First-principles data

La2Mg4RuIr intermetallic in Amm2, no. 38 by DFT-r2SCAN → modulus of rigidity (G) 21.5 GPa, Young's modulus of elasticity 57.2 GPa, Poisson's ratio σ 0.33, calculated density 6.00 g/cm^3, bulk modulus B 55.7 GPa, A_U 2.2
Cd3MnTe4 in R3m, spins ferromagnetic by TASK → magnetic moment 0.6 Bohr magnetons per atom
SrLaNi2 in Amm2 by DFT-r2SCAN → strontium 4d density of states at the Fermi energy per eV per strontium atom 0.58, lanthanum 5d density of states at the Fermi energy per eV per lanthanum atom 0.98, lanthanum 4f density of states at the Fermi energy per eV per lanthanum atom 0.083, nickel 3d density of states at the Fermi energy per eV per nickel atom 0.52
Ba2SrZr2HfO9 in P-3m1, no. 164 by DFT-PBEsol (remark: doubtful) → directionally averaged hole effective mass (harmonic mean) 1.217 mₑ
Mg2In5 intermetallic in P4/mbm, no. 127 by DFT-r2SCAN → ε″ (interband, 0.5 eV) 171, ε″ (interband, 0.75 eV) 70, ε″ (interband, 1 eV) 53, ε″ (interband, 1.25 eV) 47, ε″ (interband, 1.5 eV) 25, ε″ (interband, 2 eV) 15
PbFCl-type LaSF(001) on a hexagonal PbI2(0001) [4H polytype] substrate by r²SCAN+rVV10 → interfacial work of separation 0.250 J/m2, shortest distance across the interface 3.71 Å, interfacial dipole shift 0.326 eV
BiSb3S4Te2 in Cm, no. 8 by HSE06+D3(BJ) → computed band gap 0.8 eV
tetragonal Ga2Te5(100) on a trigonal Mg3Sb2(10-11) substrate by r²SCAN+rVV10 → interfacial work of separation 0.36 J/m2, shortest distance across the interface 2.77 Å, interfacial dipole shift 1.64 eV
melt-quenched amorphous In–As–Se (9 at.% In, 40 at.% As and 51 at.% Se) by r²SCAN+rVV10 (remark: a learned potential made the glass; this method failed its lab check; its conductivities tend to be low) → thermal conductivity at room temperature from Allen-Feldman theory 0.166 W/(m K), thermal diffusivity D at room temperature 0.118 mm²/s
LuZn3N3 (lutetium zinc nitride) in P6_3/mmc, no. 194 by DFT-HSE06 → magnetic moment 0.0 Bohr magnetons per atom
CaAg3Ga3 intermetallic in P2_1/m, no. 11, (010) surface plane, 4.4 Å film by DFT-r2SCAN → workfunction 4.0 eV
Am2(CN2)Cl2 in C2/m, no. 12 by DFT-HSE06 → computed band gap 1.9 eV
MgAl2O4 in Cmce by DD-RSH-CAM → computed band gap 7.5 eV
GdPt2Sn intermetallic in P6_3/mmc, no. 194 by DFT-r2SCAN → N(E_F) 0.45 per eV per atom
Sr2IO5 in C2, no. 5 by DFT-r2SCAN → magnetic moment 0.0 Bohr magnetons per atom
AgPdRhF6 (silver palladium rhodium fluoride) in P4_2nm, no. 102 by DFT-r2SCAN → ⟨V_Bader⟩(Ag) 17.9 Å^3, ⟨V_Bader⟩(Pd) 16.0 Å^3, ⟨V_Bader⟩(Rh) 12.4 Å^3, ⟨V_Bader⟩(F) 13.5 Å^3
Fe2Cr3O12 (iron chromium oxide) in P-1, no. 2 by r²SCAN+U shifted to the HSE06 gap → RI (long-wavelength limit) 2.24, electronic dielectric constant 5.02, optical constant n at 589 nm 2.40, birefringence Δn at long wavelengths 0.035, Δn at 589 nm 0.052, Abbe number (ν_d) 9.5
SrScPd2 intermetallic in P4/mmm, no. 123 by DFT-r2SCAN → strontium 4d density of states at the Fermi energy per eV per strontium atom 0.58, scandium 3d density of states at the Fermi energy per eV per scandium atom 0.86, palladium 4d density of states at the Fermi energy per eV per palladium atom 0.12
KRh2As2 in I4/mmm by DFT-r2SCAN → modulus of rigidity (G) 32.0 GPa, Young's modulus of elasticity 79.9 GPa, Poisson's ratio σ 0.25, calculated density 6.11 g/cm^3, bulk modulus B 45.9 GPa, A_U 2.1
SnPb3SSe2Te in Pmm2, no. 25 by mBJ (remark: doubtful) → directionally averaged hole effective mass (harmonic mean) 0.096 mₑ
Hf3TiO8 in P-1, Cr on Hf's site, site 2i at 0.22 0.79 0.77 by r²SCAN with HSE06 band edges → emission FWHM at room temperature for electron capture in charge state 0 0.69 eV
V2CrMn intermetallic in Fm-3m, no. 225, (110) surface plane, 6.1 Å film by HISS (remark: doubtful: it includes the strain energy of another functional's geometry) → surface energy γ 3.7 J/m2
Li3MnPtO6 (lithium manganese platinum oxide) in C2, no. 5 by DFT-r2SCAN → valence-band separation E_v1 − E_v2 within the VBM spin channel 0.04 eV
gallium oxide in P-3m1, no. 164 by r²SCAN+rVV10 → computed band gap 1.0 eV [experiment: Ga2O3 (γ, defect spinel): band gap = 5.0 eV]
MgAg2SnS4 in I-42m, on the lattice of MgAg2SnSe4 by DFT-HSE06 → computed band gap 1.5 eV
Li2AgAl in F-43m by DFT-r2SCAN → plasma frequency 7.8 eV, rms Fermi velocity 1.08 ×10⁶ m/s, total density of states at E_F (spin up + spin down) 0.31 per eV per atom, electron–phonon coupling constant λ 0.37, λ_tr 0.37, phonon energy at 50% of the integrated transport EPC strength λ_tr 21 meV
Ti6Nb2V intermetallic in C2/m, no. 12 by DFT-r2SCAN → titanium 3d density of states at the Fermi energy per eV per titanium atom 1.10, niobium 4d density of states at the Fermi energy per eV per niobium atom 0.98, vanadium 3d density of states at the Fermi energy per eV per vanadium atom 0.64
Li2HfCl6 in P-31m, on the lattice of Li2HfBr6 by HSE06+D3 → computed band gap 5.6 eV
SrCdZn2In intermetallic in Imm2, no. 44 by DFT-r2SCAN → electronic density of states near the Fermi level (within about 0.2 eV) 0.437 states/eV per atom, directionally averaged bare plasma frequency 6.057 eV, ⟨ρλ⟩ (orientational average) 12.14 10⁻¹⁶ Ω m²
CdI2-type germanium disulfide by DFT (LDA) → mean atomic volume 19 Å³/atom [experiment: GeS2 (I-42d): volume = 22.88 Å³/atom (diffraction)]
TlCuScF6 (thallium copper scandium fluoride) in C2, no. 5 by r²SCAN+U → ⟨V_Bader⟩(Tl) 32.0 Å^3, ⟨V_Bader⟩(Cu) 9.2 Å^3, ⟨V_Bader⟩(Sc) 8.3 Å^3, ⟨V_Bader⟩(F) 16.2 Å^3
Hg2BeSTe2 in I-4m2, no. 119 by DFT-r2SCAN → B_0 51 GPa